First-principles data

As2O3 [Pna21] | r2SCAN | formation energy -1.24 eV per atom [expt.: As2O3 (phase not stated): formation enthalpy = -157 kcal/mol (298 K)]
B2Li3 [P63/mmc, hexagonal] | r2SCAN+rVV10 | formation energy -0.13 eV per atom
MgAlB5C3 [Pm] | HSE06 | formation energy 0.03 eV per atom
CsLuZnO3 [Cmcm] | r2SCAN+rVV10 | formation energy -2.46 eV per atom
AlBr6Sc [P312, trigonal] | r2SCAN+rVV10 | formation energy -1.59 eV per atom
Ca2Ag11Al6 [R-3m] | r2SCAN | formation energy -0.19 eV per atom
PdRuSb4Th2 [P-4m2, tetragonal] | PBEsol | formation energy -0.69 eV per atom
Ba4O12Ti3Zr [R3m, rhombohedral] | r2SCAN+rVV10 | formation energy -3.53 eV per atom
AlN [Aem2, orthorhombic] | r2SCAN | formation energy -1.48 eV per atom [expt.: AlN (P63mc): formation enthalpy = -318 kJ/mol (298 K, Kubaschewski thermochemical tables)]
Li2MnS4Sn [Pc, monoclinic] | r2SCAN | formation energy -1.08 eV per atom
Cu3Au-type Pt3Sn | PET-OMat-S (machine-learned potential) | formation energy -0.38 eV per atom [expt.: formation enthalpy = -200.8 kJ/mol (298 K, direct calorimetry)]
Cs3HfITe3 [P63, hexagonal] | r2SCAN+rVV10 | formation energy -1.35 eV per atom
LaNi3H6 [R-3m] | r2SCAN | formation energy -0.19 eV per atom
BaLaRh4 [F-43m, cubic] | PBE | formation energy -0.39 eV per atom
CuTe [F-43m, cubic] | r2SCAN | formation energy -0.06 eV per atom [expt.: CuTe (Pmmn): formation enthalpy = -0.1223 eV/atom (powder, 298 K, emf)]
CsMgF3 [Pm-3m] | r2SCAN | formation energy -3.46 eV per atom
B4HTi4 [Pmm2, orthorhombic] | r2SCAN | formation energy -0.83 eV per atom
Cs3LiPb4 [Cmcm, orthorhombic] | PBE | formation energy -0.23 eV per atom
ScSe3Y [P2/m, monoclinic] | r2SCAN+rVV10 | formation energy -2.07 eV per atom
Na2O2STi [C2/c, monoclinic] | HSE06 | formation energy -2.19 eV per atom
C3GaHfNb3 [P3m1, trigonal] | r2SCAN | formation energy -0.77 eV per atom
Be18Co2Cr2Mo [Fd-3m, cubic], spin-restricted | r2SCAN | formation energy -0.03 eV per atom
AsBiO3 [Pna21, orthorhombic] | PBEsol | formation energy -1.25 eV per atom
CrFe4Si3 [Im-3m, cubic] | PBE | formation energy -0.39 eV per atom